First-principles data

Q: What does r2SCAN+rVV10 give for Rb2PdI2Br4 (I4/mmm)?
A: The Rb root mean square displacement (1D RMSD) at 0 K is 0.066 Å, the Pd root mean square displacement (1D RMSD) at 0 K is 0.042 Å, the I root mean square displacement (1D RMSD) at 0 K is 0.050 Å and the Br root mean square displacement (1D RMSD) at 0 K is 0.056 Å.

Task: estimate the r2SCAN+rVV10 result for CuCN2 (Cmcm).
Answer: volume per atom 10.6 Å3/atom
Experiment gives it a volume of 10.86 Å³/atom (diffraction).

Task: estimate the r²SCAN result for orthorhombic Sc6NiPt5 (Cmmm).
Answer: ρλ along the worst axis 9.13 ×10⁻¹⁶ Ω m²

Task: estimate the r²SCAN result for TiOF (P4/mmm).
Answer: ρ 4.29 g/cm^3, energy above the lowest-energy combination of other phases 0 meV atom⁻¹, cohesive energy of the solid 6.18 eV per atom and N(EF) 0.38 per eV per atom
In the lab, TiOF (rutile, P42/mnm) shows a density of 4.22 g/cm³ (X-ray density, X-ray cell).